First-principles data

zinc-blende GaN (space group F-43m, #216), (110) plane strained biaxially by -1% by rMS-RPBEl => cell volume per atom 11.3 Å³/atom [observed: unstrained GaN (P63mc): volume 11.52 Å³/atom (diffraction)]